We ran HSE06 hybrid DFT on WMoRu2 (P4/mmm) and found that its volume is 14.4 Å³/atom.
When Cd3 Se3 Te2 Zn2 (#160) (under 2 GPa pressure) is calculated with DFT (PBEsol), the volume is 21.9 Å³/atom.
When Be1 Ga1 I3 (#40) is calculated with r²SCAN+rVV10, the volume is 34.6 Å³/atom.
We ran DFT-LDA on Hg1 W8 (#139) and found that its volume is 15.9 Å³/atom.
When Na2AuNpO6 (C2/m) is calculated with r2SCAN meta-GGA, the volume is 14.2 Å³/atom.
We ran r²SCAN+rVV10 on In3Se2 (Fdd2) and found that its volume is 25.5 Å³/atom.
We ran r2SCAN meta-GGA on La6 Rh1 Ru2 (#12) and found that its volume is 31.3 Å³/atom.
We ran r2SCAN meta-GGA on Al4 Ni13 Pd2 Ta1 (#83) and found that its volume is 11.7 Å³/atom.
We ran r²SCAN+D4 on Mg3 S2 Se1 (#63) and found that its volume is 18.4 Å³/atom.
When Br1 Cs1 H2 Sn1 (#8) is calculated with SOGGA, the volume is 27.6 Å³/atom.
We ran HSE06 hybrid DFT on CsYTa2O7 (Pmc21) and found that its volume is 15.0 Å³/atom.
We ran DFT (PBEsol) on Al1 As3 In3 N1 (#156) and found that its volume is 23.4 Å³/atom.
When Co4 Cu1 Mn1 Sn2 (#123) (superlattice with 2/2 periodicity) is calculated with SevenNet-l3i5 (machine-learned potential), the volume is 13.5 Å³/atom.
We ran r²SCAN+U on GaTi3O6 (I-42d) and found that its volume is 11.6 Å³/atom.
When Bi4 Ca1 Mg5 (#164) is calculated with mBEEF, the volume is 28.9 Å³/atom.
We ran r2SCAN meta-GGA on Ca1 Co2 N2 Na1 (#134) and found that its volume is 14.5 Å³/atom.
When CsRbSiOSeS (C2/m) is calculated with r²SCAN+rVV10, the volume is 29.9 Å³/atom.
When O6 Sn3 W1 (#148) is calculated with HSE06 hybrid DFT, the volume is 15.0 Å³/atom.
We ran AM05 on Mg1 N2 Zr1 (#141) and found that its volume is 11.3 Å³/atom.
When Ni1 O6 Ta2 (#60) is calculated with r²SCAN+U, the volume is 11.2 Å³/atom. Experiment gives Ni1 O6 Ta2 (P42/mnm) a volume of 11.33 Å³/atom (diffraction).
When NiPtSi (P4/nmm) is calculated with r2SCAN meta-GGA, the volume is 12.6 Å³/atom.
We ran r2SCAN meta-GGA on Pu1 Se1 (#166) and found that its volume is 25.5 Å³/atom. When Pu1 Se1 (Fm-3m) is measured, the volume is 24.05 Å³/atom (diffraction).
We ran r2SCAN meta-GGA on O3 Sr1 Ta1 (#140) (under uniaxial strain of +0.5% in the [110] direction) and found that its volume is 13.2 Å³/atom.
When Ir1 Mn1 Sn1 Ti1 (#216) is calculated with r2SCAN meta-GGA, the volume is 15.9 Å³/atom.
When CSi3Ge4 (R3m) is calculated with PET-MAD-S 1.6 (machine-learned potential), the volume is 19.1 Å³/atom.
When HfNb2C2 (R-3m) is calculated with r2SCAN meta-GGA, the volume is 13.5 Å³/atom.
When a substitutionally disordered alloy of CdSn0.65Ge0.35As2 (#122) is calculated with r²SCAN+rVV10, the volume is 26.9 Å³/atom.
We ran r2SCAN meta-GGA on Nb1 Rh1 Zn2 (#216) and found that its volume is 14.7 Å³/atom.
We ran r²SCAN+U on NaYbFeO3 (C2/m) and found that its volume is 11.9 Å³/atom.
When B3 ZnO is calculated with r2SCAN meta-GGA, the volume is 11.9 Å³/atom. In experiments on ZnO (P63mc), the volume is 11.80 Å³/atom (diffraction).
When TaHf2Mo3Al2 (C2) is calculated with r2SCAN meta-GGA, the volume is 17.1 Å³/atom.
When Na2CdSiSe4 (I-4) is calculated with r²SCAN-L, the volume is 28.1 Å³/atom.